Compound & Space group & Case & Theory & Remark & Result & experiment \\
\hline
GaRhMnCr & F-43m & - & r2SCAN meta-GGA & - & imaginary part of the interband dielectric function at 0.5 eV 25; imaginary part of the interband dielectric function at 0.75 eV 16; imaginary part of the interband dielectric function at 1 eV 14; imaginary part of the interband dielectric function at 1.25 eV 16; imaginary part of the interband dielectric function at 1.5 eV 18; imaginary part of the interband dielectric function at 2 eV 20 & - \\
Sn2PdMg2 & I41/amd & - & r2SCAN meta-GGA & - & unscreened Drude plasma energy 3.17 eV; lowest unscreened intraband plasma energy over electric-field directions 2.64 eV; lowest-energy plasmon 13.41 eV; solar absorptance α_s (opaque) 44 %; daylight transmission at 10 nm thickness 14 %; hyperbolic bandwidth 0.00 eV & - \\
hcp Cd & P63/mmc & - & revPBE & - & isotropic shear modulus 10.1 GPa; tensile modulus (isotropic) 27.7 GPa; isotropic Poisson ratio ν 0.365; C11 62.1 GPa; C12 38.1 GPa; C13 24.8 GPa & shear modulus = 24.52 GPa (hcp (A3)), Young's modulus = 63 GPa (hcp, 293 K), Poisson's ratio = 0.3 (hexagonal, polycrystal), C11 = 114.1 GPa (hcp (Mg type), single crystal), C12 = 39.8 GPa (single crystal, 298 K), C13 = 39.9 GPa (single crystal, 300 K) \\
ZnCoRuHf & F-43m & - & HSE06 hybrid DFT & - & C44 80.34 GPa; Poisson's ratio from the Hill-averaged bulk and shear moduli 0.325; longitudinal sound velocity v_l (polycrystalline) 4.928 km s⁻¹; transverse acoustic velocity v_T in polycrystalline form 2.511 km s⁻¹; θ_D from elastic constants 344.9 K & - \\
In3GaSb4 & P4/mmm & - & PET-MAD-S 1.6 (machine-learned potential) & without LO-TO splitting & highest optical phonon frequency at Γ 145 cm⁻¹ & - \\
Sn7Ni2Nd3 & Cmmm & - & r2SCAN meta-GGA & - & ρλ along the worst axis 39.6 ×10⁻¹⁶ Ω m² & - \\
Ni20Ta3B6 & Fm-3m & - & r2SCAN meta-GGA & - & imaginary part of the interband dielectric function at 0.5 eV 63; imaginary part of the interband dielectric function at 0.75 eV 51; imaginary part of the interband dielectric function at 1 eV 37; imaginary part of the interband dielectric function at 1.25 eV 32; imaginary part of the interband dielectric function at 1.5 eV 39; imaginary part of the interband dielectric function at 2 eV 30 & - \\
GaAuZr & F-43m & (110) face, t_film = 17.6 Å & PET-OMat-S (machine-learned potential) & - & surface energy σ 1.68 J/m2 & - \\
In5Pd6Y & Cmmm & - & r2SCAN meta-GGA & - & mean Bader atomic volume of yttrium 13.9 Å^3; mean Bader atomic volume of palladium 19.5 Å^3; mean Bader atomic volume of indium 17.1 Å^3 & - \\
C12H17BO4S & P-1 & - & r²SCAN+rVV10 & - & electron effective mass at 6° from the normal to the bc plane 18 mₑ; electron effective mass along a direction 2° from [001] 27 mₑ & - \\
SnMnCd & P4/nmm & - & optB86b-vdW & not the ground state & net magnetic moment μ 0.00 Bohr magnetons per atom & - \\
cubic lanthanum hafnate (110) covered by cubic aluminum phosphide (110) & - & - & r²SCAN+rVV10 with HSE06 band edges & - & valence-band offset (film minus the substrate) 2.17 eV; conduction-band offset (film minus the substrate) -1.47 eV & - \\